Calculated properties

With HSE06, we obtain for GaAcSrO<sub>4</sub> (No. 107) (in the SrAcAlO<sub>4</sub> lattice) a calculated band-gap energy of 4.82 eV. With r²SCAN+rVV10, we obtain for BSeF (No. 156) a calculated band-gap energy of 3.46 eV. Calculations on CoFe<sub>4</sub>B<sub>2</sub>P (No. 140) with HSE06 yield a calculated band-gap energy of 0.00 eV. Calculations on SnAuMgLa (No. 216) with HSE06 yield a calculated band-gap energy of 0.00 eV. With r2SCAN, we obtain for Sr2Rh3PtGe4 (P-4m2) a calculated band-gap energy of 0.00 eV. Calculations on paraelectric barium aluminum oxide (ε_[0001] = +2.4%, uniaxial) with WC yield a calculated band-gap energy of 3.99 eV. When BaAl2O4 (P63) is measured, the optical gap is 6.5 eV (roughly, at 10 K, by ultraviolet excitation spectroscopy, on a powder). With PBE0, we obtain for CsYSeTe (R3m) a calculated band-gap energy of 2.78 eV. With HSE06, we obtain for Sr2TiIrO6 (C2/m) a calculated band-gap energy of 0.00 eV. With HISS, we obtain for RhMnAu<sub>2</sub>S<sub>4</sub> (No. 3) (superlattice with 1/1 periodicity) (remark: doubtful: the cell isn't fully relaxed) a calculated band-gap energy of 0.00 eV. Calculations on GeSi<sub>7</sub>C<sub>2</sub> (No. 8) with HSE06 (remark: doubtful) yield a calculated band-gap energy of 0.40 eV. With HSE06, we obtain for Ba2SrBr6 (P-62m) a calculated band-gap energy of 4.78 eV. Calculations on Sc3AlC3 (Pnma) with HSE06 yield a calculated band-gap energy of 0.64 eV. With HSEsol, we obtain for TaTlS<sub>3</sub> (No. 62) a calculated band-gap energy of 0.89 eV. Experiment gives it an optical gap of 0.78 eV (at an unstated temperature). With HSE06, we obtain for RbKFe2Br8 (P-1) a calculated band-gap energy of 3.05 eV. With r²SCAN+U, we obtain for CoCeLi<sub>2</sub>F<sub>8</sub> (No. 65) a calculated band-gap energy of 0.57 eV. Calculations on V<sub>3</sub>TiC<sub>3</sub> (No. 160) ((0001) in-plane biaxial strain of +3%, no out-of-plane cell relaxation) with PBEsol yield a calculated band-gap energy of 0.00 eV. Calculations on InSbTe<sub>2</sub> (No. 12) with HSE06 yield a calculated band-gap energy of 0.72 eV. With r2SCAN, we obtain for SnMnAg<sub>2</sub>Se<sub>4</sub> (No. 121) (remark: doubtful: the gap is so narrow that the bands may be crossed or inverted) a calculated band-gap energy of 0.11 eV. With r2SCAN, we obtain for GaZrPd<sub>2</sub> (No. 225) a calculated band-gap energy of 0.00 eV. Calculations on Au<sub>3</sub>Zr<sub>6</sub>C<sub>4</sub> (No. 194) with r2SCAN yield a calculated band-gap energy of 0.00 eV. Calculations on Ba8La4Cu12O27 (C2/m) with HSE06 yield a calculated band-gap energy of 0.00 eV. With HSE06, we obtain for C<sub>15</sub>H<sub>15</sub>AsMoO<sub>3</sub>Si (No. 2) a calculated band-gap energy of 2.74 eV. Calculations on PtSiS (No. 29) with HSE06 yield a calculated band-gap energy of 1.79 eV. With r²SCAN+rVV10, we obtain for Ce<sub>3</sub>LiNa<sub>4</sub>Se<sub>8</sub> (No. 166) a calculated band-gap energy of 0.00 eV.